{"compound": "SnZn2Au2", "space_group": "I4/mmm, #139", "method": "r2SCAN", "V/N [Å^3/atom]": 18.7}
{"compound": "L21 AlPd2Hf", "system": "under 4 GPa", "method": "r2SCAN", "V/N [Å^3/atom]": 16.0}
{"compound": "Mn3CdS4", "space_group": "Pmn21, #31", "method": "r2SCAN", "V/N [Å^3/atom]": 22.4}
{"compound": "PbLiF3", "space_group": "P4mm, #99", "method": "r2SCAN", "V/N [Å^3/atom]": 12.2}
{"compound": "Cu4Ag3F12", "space_group": "I4mm, #107", "method": "r2SCAN", "V/N [Å^3/atom]": 12.5}
{"compound": "6H hexagonal perovskite Ta2SrBa3O9", "method": "PBE0", "V/N [Å^3/atom]": 16.5, "observed": "volume 16.35 Å³/atom (diffraction)"}
{"compound": "Pb4SbS5", "space_group": "R-3m, #166", "method": "r2SCAN+rVV10", "V/N [Å^3/atom]": 25.6}
{"compound": "SnPtSc", "space_group": "P-62m, #189", "method": "r2SCAN", "V/N [Å^3/atom]": 19.5, "observed": "SnPtSc (P-62c): volume 19.13 Å³/atom (diffraction)"}
{"compound": "layered RhLiO2", "space_group": "R-3m, #166", "system": "[11-20] axis strained uniaxially by -0.8%", "method": "PET-OMat-S (machine-learned potential)", "V/N [Å^3/atom]": 9.6}
{"compound": "NiFeTe2", "space_group": "P-3m1", "method": "r2SCAN", "V/N [Å^3/atom]": 20.2}
{"compound": "Mn2NH", "space_group": "R-3m, #166", "method": "PBE", "V/N [Å^3/atom]": 7.6}
{"compound": "HfHg2I6", "space_group": "R-3, #148", "method": "PBE", "V/N [Å^3/atom]": 51.2}
{"compound": "SnAuZnLi", "space_group": "F-43m, #216", "method": "r2SCAN+SOC", "V/N [Å^3/atom]": 17.3}
{"compound": "AlGa2As3", "space_group": "I-4m2, #119", "method": "RPBE", "V/N [Å^3/atom]": 24.5}
{"compound": "InZrN2", "space_group": "P4/nmm, #129", "system": "2/2 superlattice", "method": "r2SCAN", "V/N [Å^3/atom]": 12.4}
{"compound": "wurtzite ZnS", "space_group": "P63mc, #186", "system": "under biaxial strain of +1.5% in the (0001) plane", "method": "r2SCAN", "V/N [Å^3/atom]": 20.0, "observed": "unstrained ZnS (P63mc): volume 19.81 Å³/atom (diffraction)"}
{"compound": "CrAgCsO5", "space_group": "P21/m, #11", "method": "r2SCAN+U", "V/N [Å^3/atom]": 18.5}
{"compound": "TlScS2", "space_group": "P63/mmc", "method": "HSE06", "V/N [Å^3/atom]": 23.3}
{"compound": "VMnKF6", "space_group": "Imma, #74", "method": "r2SCAN+U", "V/N [Å^3/atom]": 16.1}
{"compound": "Cd2HgPd", "space_group": "Fm-3m, #225", "method": "r2SCAN", "V/N [Å^3/atom]": 18.9}
{"compound": "L12 Al3Sc", "system": "under 10 GPa", "method": "r2SCAN", "V/N [Å^3/atom]": 15.6}
{"compound": "K4ClF3", "space_group": "Pm-3m, #221", "method": "PBE", "V/N [Å^3/atom]": 23.9}
{"compound": "In2PAs", "space_group": "F-43m, #216", "method": "optB88-vdW", "V/N [Å^3/atom]": 28.3}
{"compound": "UCa2O4", "space_group": "Pbam, #55", "method": "r2SCAN+U", "V/N [Å^3/atom]": 14.6}
{"compound": "HfPtSi", "space_group": "F-43m", "system": "+2% uniaxial strain along [001]", "method": "rev-vdW-DF2", "V/N [Å^3/atom]": 18.8, "observed": "unstrained HfPtSi (Pnma): volume 15.91 Å³/atom (diffraction)"}
{"compound": "RuNiNaO4", "space_group": "P-1, #2", "method": "r2SCAN", "V/N [Å^3/atom]": 12.1}
{"compound": "AlBNP", "space_group": "P3m1, #156", "system": "[11-20] axis strained uniaxially by -1%", "method": "PBEsol", "V/N [Å^3/atom]": 11.3}
{"compound": "NbKS2", "space_group": "P63/mmc, #194", "method": "PBE", "V/N [Å^3/atom]": 20.3, "observed": "volume 19.65 Å³/atom (diffraction)"}
{"compound": "Na2Te", "space_group": "Fm-3m", "method": "PW91", "V/N [Å^3/atom]": 32.8, "observed": "volume 32.60 Å³/atom (diffraction)"}
{"compound": "ZnMgS2", "space_group": "Pna21, #33", "method": "r2SCAN", "V/N [Å^3/atom]": 21.1}
{"compound": "Ru3NbY2", "space_group": "P63/mmc, #194", "method": "r2SCAN", "V/N [Å^3/atom]": 18.6}
{"compound": "TlBiS2", "space_group": "Fd-3m", "method": "r2SCAN+rVV10", "V/N [Å^3/atom]": 26.5, "observed": "TlBiS2 (R-3m): volume 26.59 Å³/atom (295 K, diffraction)"}